First-principles data

Calculations on rhombohedral In2Zr3OF12 in R-3m with HSE06 yield an ε∞ of 3.00, a refractive index n of 1.73, an optical anisotropy Δn of 0.002, a below-bandgap Fresnel reflectance of 0.072 and an electronic polarizability of 24.6 Å³ per formula unit.

Calculations on orthorhombic MgFeCrO4 in Imma with r2SCAN+U and HSE06 yield an ε∞ of 4.16, an ionic dielectric constant of 7.16, a refractive index n of 2.04, an optical anisotropy Δn of 0.016, a below-bandgap Fresnel reflectance of 0.117 and an electronic polarizability of 9.09 Å³ per formula unit.

With r2SCAN+U and HSE06, we obtain for rhombohedral Sc2AlMoO6 in R3 an ε∞ of 4.38, an ionic dielectric constant of 9.84, a refractive index n of 2.09, an optical anisotropy Δn of 0.060, a below-bandgap Fresnel reflectance of 0.125 and an electronic polarizability of 13.7 Å³ per formula unit.

With HSE06, we obtain for triclinic Ba8Al10O5(BO3)12 in P-1 an ε∞ of 2.69, a refractive index n of 1.64, an optical anisotropy Δn of 0.056, a below-bandgap Fresnel reflectance of 0.059 and an electronic polarizability of 80.0 Å³ per formula unit.

With HSE06, we obtain for Ag2NiGaF7 in Imma an ε∞ of 2.48, a refractive index n of 1.57, an optical anisotropy Δn of 0.012, a below-bandgap Fresnel reflectance of 0.050 and an electronic polarizability of 11.3 Å³ per formula unit.

With r2SCAN and r2SCAN+rVV10, we obtain for La3AgSnSe7 in P63 an ε∞ of 8.12, an ionic dielectric constant of 8.50, a refractive index n of 2.85, an optical anisotropy Δn of 0.001, a below-bandgap Fresnel reflectance of 0.231 and an electronic polarizability of 53.5 Å³ per formula unit.

With PBEsol+U, we obtain for rhombohedral Sr3CaIrO6 in R-3c an ε∞ of 6.44, an ionic dielectric constant of 9.01, a refractive index n of 2.54, an optical anisotropy Δn of 0.052, a below-bandgap Fresnel reflectance of 0.189 and an electronic polarizability of 23.7 Å³ per formula unit.

With r2SCAN and r2SCAN+rVV10, we obtain for cubic Cs2TeI6 in Fm-3m an ε∞ of 5.23, an ionic dielectric constant of 3.72, a refractive index n of 2.29, an optical anisotropy Δn of 0.000, a below-bandgap Fresnel reflectance of 0.153 and an electronic polarizability of 55.7 Å³ per formula unit.

Calculations on cubic YRhTe in F-43m with HSE06 yield an ε∞ of 13.1, a refractive index n of 3.62, an optical anisotropy Δn of 0.000, a below-bandgap Fresnel reflectance of 0.321 and an electronic polarizability of 13.1 Å³ per formula unit.

Calculations on AgHgSI in Pmma with HSE06 yield an ε∞ of 5.67, a refractive index n of 2.38, an optical anisotropy Δn of 0.141, a below-bandgap Fresnel reflectance of 0.167 and an electronic polarizability of 16.7 Å³ per formula unit.

With r2SCAN+rVV10 and HSE06, we obtain for PbCl2-type EuCl2 an ε∞ of 3.44, an ionic dielectric constant of 6.85, a refractive index n of 1.85, an optical anisotropy Δn of 0.010, a below-bandgap Fresnel reflectance of 0.090 and an electronic polarizability of 7.87 Å³ per formula unit.

Calculations on orthorhombic Ba2VN3 in Cmce with HSE06 yield an ε∞ of 6.00, a refractive index n of 2.45, an optical anisotropy Δn of 0.114, a below-bandgap Fresnel reflectance of 0.177 and an electronic polarizability of 16.5 Å³ per formula unit.

With r²SCAN, we obtain for rhombohedral Mg2TiSnO6 in R3 an ε∞ of 4.29, an ionic dielectric constant of 12.7, a refractive index n of 2.07, an optical anisotropy Δn of 0.021, a below-bandgap Fresnel reflectance of 0.122 and an electronic polarizability of 13.3 Å³ per formula unit.

Calculations on NH6AsO4 in I-42d with revPBE+D3 yield an ε∞ of 2.58.

Calculations on monoclinic LiBeN in P2_1/c with HSE06 yield an ε∞ of 4.01, a refractive index n of 2.00, an optical anisotropy Δn of 0.143, a below-bandgap Fresnel reflectance of 0.112 and an electronic polarizability of 3.02 Å³ per formula unit.

With HSE06, on the structure from r2SCAN+U, we obtain for wolframite-type MnWO4 an ε∞ of 4.71. As measured, it has an electronic permittivity of 6.25 (monoclinic wolframite-type, single crystal, along c, 10 K, polarized infrared reflectivity).

Calculations on monoclinic CsRbSiO3 in C2/m with PBE0 yield an ε∞ of 2.48, a frequency of the lowest Γ-point optical mode of -10 cm^-1 and a maximum phonon frequency ω_max at Γ (with NAC) of 1087 cm^-1.

Calculations on xenotime-type DyAsO4 with r²SCAN yield an ε∞ of 3.36, an ionic dielectric constant of 5.83, a refractive index n of 1.83, an optical anisotropy Δn of 0.115, a below-bandgap Fresnel reflectance of 0.086 and an electronic polarizability of 8.23 Å³ per formula unit.

With HSE06, we obtain for monoclinic BaBe(PO4)F in Cc an ε∞ of 2.65, a refractive index n of 1.63, an optical anisotropy Δn of 0.002, a below-bandgap Fresnel reflectance of 0.057 and an electronic polarizability of 8.43 Å³ per formula unit. As measured, BaBe(PO4)F (babefphite, I41/amd) has a refractive index of 1.632 (at 589 nm, along c).

With r²SCAN, we obtain for tetragonal CdGeN2 in I-42d an ε∞ of 6.28, an ionic dielectric constant of 5.42, a refractive index n of 2.51, an optical anisotropy Δn of 0.021, a below-bandgap Fresnel reflectance of 0.185 and an electronic polarizability of 7.95 Å³ per formula unit.

With HSE06, we obtain for orthorhombic Bi2MoO6 in Aea2 an ε∞ of 5.21, a frequency of the lowest Γ-point optical mode of 43 cm^-1 and a maximum phonon frequency ω_max at Γ (with NAC) of 983 cm^-1.

With r2SCAN and r2SCAN+rVV10, we obtain for tetragonal Ag2WSe4 in I-42m an ε∞ of 6.93, an ionic dielectric constant of 0.46, a refractive index n of 2.63, an optical anisotropy Δn of 0.159, a below-bandgap Fresnel reflectance of 0.202 and an electronic polarizability of 29.5 Å³ per formula unit.

With r²SCAN, we obtain for monoclinic RbSmP4O12 in C2/c an ε∞ of 2.59, an ionic dielectric constant of 4.36, a refractive index n of 1.61, an optical anisotropy Δn of 0.003, a below-bandgap Fresnel reflectance of 0.055 and an electronic polarizability of 20.5 Å³ per formula unit.

Calculations on orthorhombic YMnAlO5 in Pbam with HSE06 yield an ε∞ of 4.44, a refractive index n of 2.11, an optical anisotropy Δn of 0.212, a below-bandgap Fresnel reflectance of 0.127 and an electronic polarizability of 10.7 Å³ per formula unit.

With r²SCAN, we obtain for InV3O9 in C2/c an ε∞ of 3.55, an ionic dielectric constant of 4.84, a refractive index n of 1.88, an optical anisotropy Δn of 0.046, a below-bandgap Fresnel reflectance of 0.094 and an electronic polarizability of 23.8 Å³ per formula unit.

Calculations on Sr2YMoO6 in C2/m with HSE06 yield an ε∞ of 4.34, a refractive index n of 2.08, an optical anisotropy Δn of 0.011, a below-bandgap Fresnel reflectance of 0.123 and an electronic polarizability of 17.6 Å³ per formula unit.

Calculations on triclinic SrFe(CO3)2 in P-1 with r2SCAN+U and HSE06 yield an ε∞ of 2.79, an ionic dielectric constant of 7.29, a refractive index n of 1.67, an optical anisotropy Δn of 0.195, a below-bandgap Fresnel reflectance of 0.063 and an electronic polarizability of 10.6 Å³ per formula unit.

With HSE06, we obtain for CsOsO3N in Pnma an ε∞ of 2.72, a refractive index n of 1.65, an optical anisotropy Δn of 0.033, a below-bandgap Fresnel reflectance of 0.060 and an electronic polarizability of 10.8 Å³ per formula unit.

Calculations on CdI2-type ZrSe2 with HSE06 yield an ε∞ of 9.54, a refractive index n of 3.09, an optical anisotropy Δn of 0.901, a below-bandgap Fresnel reflectance of 0.261 and an electronic polarizability of 13.6 Å³ per formula unit.

With r2SCAN and r2SCAN+rVV10, we obtain for rhombohedral Bi4Te3S3 in R3m an ε∞ of 16.8, an ionic dielectric constant of 48.8, a refractive index n of 4.10, an optical anisotropy Δn of 0.962, a below-bandgap Fresnel reflectance of 0.370 and an electronic polarizability of 60.8 Å³ per formula unit.

With HSE06, we obtain for Sr2Sb2O2Te3 in C2/m an ε∞ of 13.9, a refractive index n of 3.73, an optical anisotropy Δn of 2.197, a below-bandgap Fresnel reflectance of 0.333 and an electronic polarizability of 47.0 Å³ per formula unit.

Calculations on Cu2ZnSiTe2S2 in Fmm2 with r²SCAN yield an ε∞ of 8.79, an ionic dielectric constant of 2.98, a refractive index n of 2.97, an optical anisotropy Δn of 0.158, a below-bandgap Fresnel reflectance of 0.246 and an electronic polarizability of 30.4 Å³ per formula unit.